According to r2SCAN+rVV10, C22H18CuN2O18Yb2 (P-1, triclinic) has a stiffness coefficient c44 of 11.5 GPa, a stiffness coefficient c55 of 17.5 GPa, a stiffness coefficient c66 of 14.8 GPa, a stiffness coefficient c14 of -0.6 GPa, a stiffness coefficient c15 of 11.9 GPa and a stiffness coefficient c16 of 6.6 GPa.
According to HSE06+D3(BJ), CS14 (R-3m, rhombohedral) (under 1.5 GPa pressure) has a calculated bandgap of 3.32 eV.
At the r2SCAN+rVV10 shifted to the HSE06 gap level, Tl3I2Br (Immm, orthorhombic) shows a refractive index n along [100] at λ = 589 nm of 2.52, an index of refraction along b at a wavelength of 589 nm of 2.51 and a real part of the refractive index for E ∥ c at 589 nm of 2.52.
According to MS0, Sn6Te5 (C2/m) has a density of states N(E) averaged over approximately E_F ± 0.4 eV of 0.408 states/eV per atom.
At the hybrid DFT (HSE06) level, ZnCdMg30O32 (P4/mmm, tetragonal) shows a calculated E_g^SOC of 5.73 eV, a D_calc of 3.90 g/cm3 and a formation energy ΔE_cp relative to the most competing phases of 17 meV per atom.
According to DFT (r2SCAN), ZnS (P3m1, trigonal) has a max. thickness-shear k² of 0.4 %, a highest transverse thin-film piezoelectric coefficient e_31,f of 0.15 C/m² and an energy harvesting figure of merit in the optimum orientation of 0.3 GPa.
At the SevenNet-l3i5 (machine-learned potential) level, CoRh2Ni (I-4m2) shows an atomic volume of 12.7 Å³/atom.
According to DFT (r2SCAN), Be2Li2O3 (C2/c, monoclinic) has an effective electron mass at 5° to the [10−1] direction of 0.67 m_0, an electron effective mass along the b axis of 0.69 m_0 and an electron m* at 24° relative to the a–b plane normal of 0.89 m_0.
According to DFT (r2SCAN), Ga2Au5Ag (Immm, orthorhombic) has an imaginary part of the interband dielectric function at 0.5 eV of 68, an imaginary part of the interband dielectric function at 0.75 eV of 44, an imaginary part of the interband dielectric function at 1 eV of 32, an imaginary part of the interband dielectric function at 1.25 eV of 28, an imaginary part of the interband dielectric function at 1.5 eV of 23 and an imaginary part of the interband dielectric function at 2 eV of 12.
According to r2SCAN+rVV10, CrCuP2Se6 (C2, monoclinic) has an energy above hull (E_hull) of 0.0 meV per atom, an atomisation energy per atom of 3.45 eV/atom and a D_calc of 4.88 g/cm3.
At the r2SCAN+rVV10 level, Ru(0001) on MgF2(110) (rutile structure) (remark: this method failed a lab check: a work of adhesion's change between two substrates) shows a separation work of 0.75 J/m^2, a W_ad (capped at 2γ_metal) of 0.75 J/m^2 and a Young–Dupré contact angle of 140 °.
At the GW (G0W0 from HSE06) level, Cs2SeSO5 (P1, triclinic) shows a calculated smallest direct gap of 7.132 eV.
According to DFT (r2SCAN), Sn2ZnSc (P4/mmm, tetragonal) has a g(E_F) of 0.43 per eV per atom.
According to r2SCAN+rVV10, a (010)-oriented MgSrN surface (Cmcm, orthorhombic) (top layer Sr, then N) has a surface energy per unit area of 0.42 J/m^2.
At the DFT-PBEsol level, the (100) surface of GdTe2 (P4/nmm) (4.4 Å film) (remark: doubtful) shows a density of states N(E) averaged over approximately E_F ± 0.2 eV of 0.481 states/eV per atom and a spin polarisation in the vicinity of the Fermi level of -12.91 %.
At the DFT (r2SCAN) level, ZnCdMg2S4 (I-42m, tetragonal) shows a conduction-band effective mass parallel to the ab plane of 0.24 m_0 and an electron effective mass along c of 0.26 m_0.
At the r2SCAN+rVV10 with HSE06 band edges level, MnGa(101) [P4/mmm] on top of manganese dioxide (100) [P42/mnm] (remark: this method failed a lab check: a barrier's change between two metals on one substrate) shows an electron barrier height of 0.17 eV and a hole barrier height of 1.60 eV.
At the r2SCAN+rVV10 level, a-GeTeSe (atomic ratio Ge:Te:Se = 21:11:68) (remark: a learned potential made the glass) shows a phonon heat capacity C_v(100 K) in the harmonic approximation of 0.209 J/(g K), a phonon heat capacity C_v(150 K) in the harmonic approximation of 0.249 J/(g K), a phonon heat capacity C_v(200 K) in the harmonic approximation of 0.268 J/(g K), a phonon heat capacity C_v(250 K) in the harmonic approximation of 0.279 J/(g K), a phonon heat capacity C_v(300 K) in the harmonic approximation of 0.285 J/(g K) and a phonon heat capacity C_v(400 K) in the harmonic approximation of 0.292 J/(g K).
At the DFT (r2SCAN) level, Al2Ir3Mn (P4/mmm, tetragonal) shows an imaginary part of the interband dielectric function at 0.5 eV of 20, an imaginary part of the interband dielectric function at 0.75 eV of 19, an imaginary part of the interband dielectric function at 1 eV of 18, an imaginary part of the interband dielectric function at 1.25 eV of 22, an imaginary part of the interband dielectric function at 1.5 eV of 29 and an imaginary part of the interband dielectric function at 2 eV of 17.
According to HISS+SOC, a (11-20)-oriented TiBaF6 surface (R-3m, rhombohedral) (7.4 Å slab) has an E_vac − E_CBM of 3.63 eV.
At the WC level, a (11-20)-oriented Sn3Ge4C surface (P3m1, trigonal) (10.1 Å slab) shows a vacuum work function of 4.52 eV.
According to DFT (r2SCAN), Sc10As3P3 (P-62m, hexagonal) has an interstitial electron count per f.u. of 0.56.
At the DFT (r2SCAN) level, Heusler InAg2Pr shows an atomic volume of 22.6 Å³/atom. Experiment gives InAg2Pr (Fm-3m) a volume of 22.13 Å³/atom (diffraction).
At the DFT (r2SCAN) level, CrSbTe (P213, cubic) shows an energy above hull (E_hull) of 39 meV per atom, an atomisation energy per atom of 3.02 eV/atom, a D_calc of 6.73 g/cm3 and a heat of formation with spin-orbit effects included of -0.250 eV/atom.
At the DFT (r2SCAN) level, Nb3Te2 (P21/m, monoclinic) shows a shear modulus G of 47.0 GPa, a modulus of elasticity of 120 GPa, a Poisson's ratio of 0.28, a D_calc of 7.85 g/cm3, a B of 90.5 GPa and a Ranganathan–Ostoja-Starzewski anisotropy index of 0.54.
According to DFT (r2SCAN), Rh2NiBa2 (Immm, orthorhombic) has a net magnetization of 0.00 μ_B/atom.
At the DFT (r2SCAN) level, a (210)-oriented RhNdGe surface (Pnma, orthorhombic) (slab: large) shows a ΔE_ads(H2O) at the r²SCAN level of -1.06 eV, a ΔE_ads(NH3) at the r²SCAN level of -0.96 eV and a r2SCAN adsorption energy difference (H2O minus NH3) of -0.10 eV.
According to r2SCAN+SOC, holes in Al3CuP2Se2 (P-4m2, tetragonal) (remark: The undoped crystal's own electrons and holes change the coefficient by 10 μV/K or more up to 10¹⁸ per cm³ at 900 K, and the second set's often at heavier doping and lower temperature too. Those values hang on the gap, and on giving electrons and holes the same relaxation time. r2SCAN usually makes a gap too narrow. HSE06 gives these bands a gap of 1.87 eV) has a peak thermoelectric power factor per relaxation time at 300 K of 23 ×10¹⁰ W/(m K² s), a peak thermoelectric power factor per relaxation time at 600 K of 42 ×10¹⁰ W/(m K² s) and a peak thermoelectric power factor per relaxation time at 900 K of 50 ×10¹⁰ W/(m K² s).
At the PET-MAD-S 1.6+D3(BJ) (machine-learned potential) level, a freestanding sheet of Ag2BrI (2L, θ = 0°, I-over-hollow registry) shows a bilayer binding energy of 0.240 J/m^2.
At the hybrid DFT (HSE06) level, AlRuTa (Imma, orthorhombic) shows a frequency of the lowest Γ-point optical mode (negative values denote imaginary frequencies) of -117.0 cm^-1.
According to DFT (r2SCAN), GaPd3Y4 (Pmm2, orthorhombic) has a D_calc of 6.80 g/cm3, a formation energy ΔE_cp relative to the most competing phases of 21 meV per atom, an atomisation energy per atom of 4.82 eV/atom and a DOS at the Fermi level of 0.63 per eV per atom.
At the DFT (r2SCAN) level, Hg4CdMg2S7 (R3m, rhombohedral) ((0001) in-plane biaxial strain of +1.5%) shows a calculated bandgap of 0.51 eV.